The measured electron affinity of gallium is 29 kJ/mol.

Tables give the electron affinity of germanium as 119 kJ/mol.

The measured electron affinity of arsenic is 78 kJ/mol.

The measured electron affinity of selenium is 195 kJ/mol.